Simulation summary

Task: estimate the DFT-PBEsol result for a neutral cesium vacancy (next to 6 F) in Cs4F3H [Pm-3m] (32-atom supercell, referenced to the pure elements).
Answer: defect formation energy 3.20 eV

Q: What does r²SCAN+rVV10 give for Ba2Br2O [Ibam]?
A: The energy of formation is -2.75 eV/atom.

Q: What does r²SCAN+rVV10 give for samarium oxide bromide (SmOBr) [P4/nmm]?
A: The highest phonon frequency is 592 cm-1, the highest longitudinal phonon frequency at gamma is 573 cm-1, the mean phonon frequency is 228 cm-1, the Debye temperature of the mean phonon frequency is 437 K, the widest phonon gap is 134 cm-1 and the zero point energy is 42.4 meV/atom.

Q: What does DFT (r2SCAN) give for BCo2SiY [I4mm]?
A: The mean Bader basin volume (Y) is 13.5 Å³, the mean Bader basin volume (Co) is 12.6 Å³, the mean Bader basin volume (Si) is 14.7 Å³ and the mean Bader basin volume (B) is 10.9 Å³.

Task: estimate the r²SCAN with HSE06 band edges result for nitrogen at the oxygen position in Al5Bi3O12 [Ia-3d] (remark: further charges may be stable).
Answer: zero phonon line (electron capture at charge 0) 3.25 eV, relaxation energy (electron capture at charge 0) 0.87 eV, mean phonon energy (electron capture at charge 0) 59 meV, lower bound on the Huang Rhys factor (electron capture at charge 0) 14.9, classical barrier to nonradiative capture (electron capture at charge 0) 1.61 eV and emission peak if radiative (electron capture at charge 0) 2.37 eV

Task: estimate the MACE-MPA-0 (machine-learned potential) result for Co4CuFe3 [P4/mmm].
Answer: volume 11.7 Å³/atom

When Fe3Al (Fm-3m) is measured, the ordered moment is 2.14 μB (ordered bcc, for Fe, Fe site with eight Fe neighbours).
Task: estimate the BEEF-vdW result for Fe3Al [Fm-3m].
Answer: spin moment of Fe 2.48 μB

Q: What does hybrid DFT (HSE06) give for Ge2PdYZn [I-4m2]?
A: The theoretical band gap is 0.00 eV.

Task: estimate the DFT (r2SCAN) result for AlGaTiZn [Pmmm].
Answer: plasma energy 5.2 eV, root mean square Fermi speed 0.74 ×10⁶ m/s, coupling weighted logarithmic mean phonon energy 26 meV, coupling weighted root mean square phonon energy 29 meV, lambda times mean square phonon energy 130 meV² and phonon energy below which half of lambda lies 30 meV

Q: What does DFT (r2SCAN) give for Ta4CrMn3 [P4/mmm]?
A: The net moment is 0.10 μB/atom.

Q: What does r²SCAN+rVV10 give for Ba2IP [R-3m]?
A: The electron density of states mass is 1.1 m_e, the effective density of conduction states at 300 K is 3e+19 per cm³, the distance to the next conduction band is 1.86 eV, the hole mass is 6.4 m_e, the hole density of states mass is 11 m_e and the effective density of valence states at 300 K is 9.2e+20 per cm³.

When Co3(PO4)2 (P21/c) is measured, the bulk modulus is 75 GPa (farringtonite-type monoclinic, 300 K, high-pressure powder XRD).
Q: What does r²SCAN+U give for farringtonite-type cobalt orthophosphate?
A: The bulk modulus is 87 GPa.

Task: estimate the r²SCAN+SOC result for p-type transport in O6TeY2 [P212121] (remark: The holes are so heavy that they may hop rather than move in bands, which the calculation assumes).
Answer: Seebeck coefficient at 300 K (doping 1e+18 per cm³) 807 μV/K, Seebeck coefficient at 300 K (doping 1e+19 per cm³) 608 μV/K, Seebeck coefficient at 300 K (doping 1e+20 per cm³) 409 μV/K and Seebeck coefficient at 300 K (doping 1e+21 per cm³) 208 μV/K

Q: What does DFT (r2SCAN) give for O6PdRuSr [P312] (remark: has imaginary modes)?
A: The most imaginary phonon frequency is -99 cm-1.

Q: What does r²SCAN+U give for Ba2VO4 [Pnma]?
A: The net moment is 0.14 μB/atom.

Task: estimate the DFT (r2SCAN) result for Al6C3N2 [R-3m].
Answer: mean on site force constant (Al) 280 N/m, mean on site force constant (C) 335 N/m and mean on site force constant (N) 264 N/m

Task: estimate the DFT (r2SCAN) result for Zr3PdZn2 [P4/mmm].
Answer: energy of formation -0.40 eV/atom

Q: What does DFT (r2SCAN) give for Au3Ba2Ge4Pd [P-4m2]?
A: The mean Bader charge (Ba) is 1.31 e, the mean Bader charge (Pd) is -0.49 e, the mean Bader charge (Au) is -0.83 e and the mean Bader charge (Ge) is 0.09 e.

Task: estimate the PBEsol+DMFT result for Fe3Sn [P63/mmc] (uniaxial strain ∥ [1-100]: -0.5%).
Answer: largest lasting moment of a d shell in the paramagnet 1.675 μB, largest instantaneous moment of a d shell 2.260 μB and mass enhancement of the quasiparticles 4.319

Q: What does HSEsol give for the (110) surface of Fe4Rh5Zn [P4/mmm] (8.4 Å thick layer)?
A: The theoretical band gap is 0.00 eV.

Experimentally, Ag2CdS4Si (Pmn21) has a band gap of 2.56 eV (powder, diffuse reflectance).
Task: estimate the DD-PBE0 result for wurtz-stannite Ag2CdS4Si.
Answer: theoretical smallest direct gap 2.356 eV

Task: estimate the DFT (LDA) result for Ba2BiO6Sc [R-3] (remark: doubtful: it includes the strain energy of another functional's geometry).
Answer: energy of formation -2.85 eV/atom

Task: estimate the DFT (r2SCAN) result for Ti3AuAl2 [Cmmm].
Answer: mean Bader basin volume (Ti) 12.2 Å³, mean Bader basin volume (Au) 28.1 Å³ and mean Bader basin volume (Al) 16.7 Å³

Q: What does DFT (r2SCAN) give for Sc3CoRu2Ga3 [P-62m]?
A: The bulk modulus is 131 GPa.